{"compound": "ZnSe", "space_group": "Cmc21", "experiment": "ZnSe (F-43m): linear thermal expansion coefficient 7.7 10⁻⁶/K, standard entropy 16.8 cal/(mol K) (298 K); ZnSe (sphalerite, F-43m): heat capacity 49 J/(mol K); ZnSe (zincblende, F-43m): Grüneisen parameter 0 (low-temperature limit, from thermal expansion)", "method": "PET-OMAD-S (machine-learned potential)", "average linear CTE at room temperature [10⁻⁶/K]": 8.382, "Grüneisen constant γ at room temperature": 0.906, "isobaric heat capacity at room temperature [J/(mol K)]": 47.66, "entropy at 298.15 K [J/(mol K)]": 73.16}
{"compound": "rock-salt PbTe", "experiment": "linear thermal expansion coefficient 20 10⁻⁶/K (rock-salt, 300 K), Grüneisen parameter 2.03 (rocksalt, temperature-independent value, diffraction), heat capacity 50.6 J/(mol K) (cubic, 298 K), standard entropy 110 J/(mol K) (298 K)", "method": "DFT (PBE)", "average linear CTE at room temperature [10⁻⁶/K]": 25.25, "Grüneisen constant γ at room temperature": 2.611, "isobaric heat capacity at room temperature [J/(mol K)]": 52.38, "entropy at 298.15 K [J/(mol K)]": 112.90}
{"compound": "chalcopyrite CuInTe2", "experiment": "linear thermal expansion coefficient 7.1 10⁻⁶/K, standard entropy 180.8 J/(mol K) (298 K, integrated from measured Cp, low-temperature calorimetry)", "method": "DFT (PBEsol)", "average linear CTE at room temperature [10⁻⁶/K]": 7.688, "Grüneisen constant γ at room temperature": 0.865, "isobaric heat capacity at room temperature [J/(mol K)]": 97.28, "entropy at 298.15 K [J/(mol K)]": 173.40}
{"compound": "hexagonal close-packed Tc", "experiment": "linear thermal expansion coefficient 8.06 10⁻⁶/K (hcp), linear thermal expansion coefficient 8.18 10⁻⁶/K (at 293 K), linear thermal expansion coefficient 7.06 10⁻⁶/K (hcp, along c), heat capacity 23.8 J/(mol K) (298 K)", "method": "DFT (PBEsol)", "average linear CTE at room temperature [10⁻⁶/K]": 7.034, "CTE perpendicular to c at room temperature [10⁻⁶/K]": 7.407, "c-axis coefficient of thermal expansion (CTE) at room temperature [10⁻⁶/K]": 6.288, "Grüneisen constant γ at room temperature": 2.415, "isobaric heat capacity at room temperature [J/(mol K)]": 24.65, "entropy at 298.15 K [J/(mol K)]": 32.55}
{"compound": "tetragonal AlAg", "space_group": "P4/mmm", "method": "PET-OMAD-S (machine-learned potential)", "average linear CTE at room temperature [10⁻⁶/K]": 20.41, "Grüneisen constant γ at room temperature": 2.491, "isobaric heat capacity at room temperature [J/(mol K)]": 49.34, "entropy at 298.15 K [J/(mol K)]": 73.44}
{"compound": "rock-salt ScN", "space_group": "Fm-3m", "experiment": "linear thermal expansion coefficient 8.1 10⁻⁶/K (Debye-Scherrer X-ray diffraction), heat capacity 37 J/(mol K), standard entropy 29.7 J/(mol K) (cubic, 298 K)", "method": "DFT (PBEsol)", "average linear CTE at room temperature [10⁻⁶/K]": 7.636, "Grüneisen constant γ at room temperature": 1.752, "isobaric heat capacity at room temperature [J/(mol K)]": 38.16, "entropy at 298.15 K [J/(mol K)]": 29.90}
{"compound": "cubic AlGa3P4", "space_group": "P-43m", "method": "PET-OMAD-S (machine-learned potential)", "average linear CTE at room temperature [10⁻⁶/K]": 4.352, "Grüneisen constant γ at room temperature": 0.585, "isobaric heat capacity at room temperature [J/(mol K)]": 173.52, "entropy at 298.15 K [J/(mol K)]": 205.44}
{"compound": "rutile GeO2", "space_group": "P4_2/mnm", "experiment": "linear thermal expansion coefficient 4.51 10⁻⁶/K (tetragonal, 300 K, directional average), Grüneisen parameter 1.166 (rutile, 293 K, thermal, from Hill average bulk modulus, ultrasonic pulse), heat capacity 50.166 J/(mol K) (crII, 298.15 K), standard entropy 9.5 cal/(mol K) (tetragonal, 298 K)", "method": "PET-OMAD-S (machine-learned potential)", "average linear CTE at room temperature [10⁻⁶/K]": 5.529, "Grüneisen constant γ at room temperature": 1.194, "isobaric heat capacity at room temperature [J/(mol K)]": 52.50, "entropy at 298.15 K [J/(mol K)]": 42.66}
{"compound": "ZnTe", "space_group": "F-43m", "experiment": "linear thermal expansion coefficient 8.2 10⁻⁶/K (300 K), Grüneisen parameter 0.07 (zincblende, low-temperature limit, from thermal expansion), heat capacity 51 J/(mol K) (sphalerite, 298 K), standard entropy 81.94 J/(mol K) (298.15 K, adiabatic calorimetry)", "method": "PET-OMAD-S (machine-learned potential)", "average linear CTE at room temperature [10⁻⁶/K]": 8.354, "Grüneisen constant γ at room temperature": 0.864, "isobaric heat capacity at room temperature [J/(mol K)]": 48.36, "entropy at 298.15 K [J/(mol K)]": 81.62}
{"compound": "zinc-blende AlAs", "experiment": "linear thermal expansion coefficient 5.2 10⁻⁶/K (sphalerite, 300 to 1100 K, mean, from lattice parameter data), Grüneisen parameter 0.66 (high-temperature value, thermal expansion), heat capacity 46 J/(mol K) (single crystal), standard entropy 60.2 J/(mol K) (cubic, 298 K)", "method": "DFT (PBEsol)", "average linear CTE at room temperature [10⁻⁶/K]": 3.894, "Grüneisen constant γ at room temperature": 0.529, "isobaric heat capacity at room temperature [J/(mol K)]": 44.22, "entropy at 298.15 K [J/(mol K)]": 55.32}
{"compound": "body-centered cubic W", "experiment": "linear thermal expansion coefficient 4.5 10⁻⁶/K (fiber), Grüneisen parameter 1.62 (bcc), heat capacity 24.6 J/(mol K) (at STP), standard entropy 7.8 cal/(mol K) (Na type (bcc), 298 K)", "method": "PET-OMAD-S (machine-learned potential)", "average linear CTE at room temperature [10⁻⁶/K]": 5.202, "Grüneisen constant γ at room temperature": 1.828, "isobaric heat capacity at room temperature [J/(mol K)]": 24.00, "entropy at 298.15 K [J/(mol K)]": 33.84}
{"compound": "cubic Li2O", "space_group": "Fm-3m", "experiment": "linear thermal expansion coefficient 33.6 10⁻⁶/K (300 to 1280 K, mean linear coefficient), heat capacity 54.1 J/(mol K) (298 K), standard entropy 37.6 J/(mol K) (cubic, 298.15 K)", "method": "PET-OMAD-S (machine-learned potential)", "average linear CTE at room temperature [10⁻⁶/K]": 20.76, "Grüneisen constant γ at room temperature": 1.363, "isobaric heat capacity at room temperature [J/(mol K)]": 53.79, "entropy at 298.15 K [J/(mol K)]": 36.60}